Compound  Symmetry  System  Method  Remark  Result  observed
tetragonal BiOI  P4/nmm  -  DD-r2SCANH with spin-orbit coupling  -  DD-r2SCANH minimum direct gap minus fundamental gap 0.07 eV  -
Ru4TcNb4Y  R-3m  -  PBEsol with the coupling to phonons  -  electronic heat capacity coefficient γel 44.63 mJ/(mol K²)  -
InPt5As  P4/mmm  -  r2SCAN  -  shear modulus 66 GPa; Young's modulus (Y) 179 GPa  -
Pb3TlNi4Zr4  P-43m  -  PBEsol  -  formation enthalpy -0.38 eV/atom  -
WRuB2  Amm2  -  r2SCAN  -  formation enthalpy -0.21 eV/atom  -
IrRu  P-3m1  -  r2SCAN  -  density of states N(E) averaged over approximately EF ± 0.2 eV 0.813 states/eV per atom; mean Fermi speed 5.607 10⁵ m/s  -
Al3Cu2AsSe4  P-4m2  -  r2SCAN  -  net magnetization 0.00 μ_B/atom  -
WTiC  R3m  -  PBEsol  doubtful: the cell is unstable against strain in DFT  elastic stiffness constant C11 370.1 GPa; elastic stiffness constant C12 153.2 GPa; elastic stiffness constant C13 178.3 GPa; elastic stiffness constant C33 360.2 GPa; elastic stiffness constant C44 -56.05 GPa  -
Cd3AgLuSe5  P3m1  -  HSE06  -  computed bandgap energy 1.56 eV  -
magnesium indium selenide  R-3m  ultrathin sheet, 2 layers  PBE+D3(BJ)  -  energy of cleavage 0.30 J m-2  -
Ba2Tl2O3  I213  -  a learned potential, quasi-harmonic to first order, on a structure that the potential relaxed and DFT didn't  -  direction-averaged linear CTE at 300 K (MLIP) 18.0 ppm/°C; Grüneisen parameter γ at 300 K (MLIP) 1.62; constant-volume temperature derivative of pressure at 300 K from a machine-learned force field 3.05 MPa/K; a-axis CTE at 300 K (MLIP) 18.0 ppm/°C; coefficient of thermal expansion in the b direction at 300 K calculated with a machine learning interatomic potential 18.0 ppm/°C; coefficient of linear thermal expansion parallel to c at 300 K (machine learning force field) 18.0 ppm/°C  -
BeClF  P41  -  r2SCANh  -  net magnetization 0.00 μ_B/atom  -
ZnSnSe2  P-4m2  -  PBEsol  doubtful: the cell is unstable against strain in DFT  elastic stiffness constant C11 56.33 GPa; elastic stiffness constant C12 27.55 GPa; elastic stiffness constant C13 44.52 GPa; elastic stiffness constant C33 79.37 GPa; elastic stiffness constant C44 -54.48 GPa  -
Au2LaSi2  I4/mmm  -  r2SCAN  -  cell volume per atom 20.1 A^3/atom  volume 19.15 Å³/atom (diffraction)
Nb7C  I4/mmm  -  r2SCAN+rVV10  -  ρ 8.36 g/cm3; cohesive energy Ec 7.04 eV/atom; density of states at the Fermi energy 0.83 per eV per atom  -
Sc6Tl2B  P-3m1  -  HSE06  -  computed bandgap energy 0.00 eV  -